Simulation summary

According to r2SCAN, filled skutterudite SmFe4P12 has an atomic volume of 13.8 Å3/atom.

At the vdW-DF3-opt1 level, PbSbO2I (Cmcm) shows an atomic volume of 21.5 Å3/atom.

At the r2SCAN level, CsHF (C2/m) (-1.5% uniaxial strain along [100]) shows an atomic volume of 23.3 Å3/atom.

At the r2SCAN level, Sc4Pt2PdNi (R-3m) (at 8 GPa) shows an atomic volume of 16.4 Å3/atom.

At the r2SCAN level, In2WO6 (P2/c) shows an atomic volume of 12.1 Å3/atom.

According to vdW-DF2, Ba3LaO4 (C2/m) has an atomic volume of 21.4 Å3/atom.

At the r2SCAN+rVV10 level, C5H9NO6S (P-1) shows an atomic volume of 9.3 Å3/atom. Experiment gives it a volume of 10.08 Å³/atom (295 K, diffraction).

At the HSE06+D3 level, dry ice (carbon dioxide) shows an atomic volume of 15.3 Å3/atom. As measured, it has a volume of 14.82 Å³/atom (150 K, diffraction).

According to PET-MAD-S 1.6 (machine-learned potential), ordered Cd0.4Zn0.6O (Cm) (-1.2% uniaxial strain along [100]) has an atomic volume of 13.3 Å3/atom.

At the r2SCAN+rVV10 level, C24H28N4O14 (P1) shows an atomic volume of 8.6 Å3/atom.

According to PBEsol, Ag2SbGaSe4 (Fmm2) (remark: doubtful: it relaxed to a cell whose proportions differ from the given one's by over 8%) has an atomic volume of 25.5 Å3/atom.

At the r2SCAN level, ScMg2Rh (Cmcm) shows an atomic volume of 19.6 Å3/atom.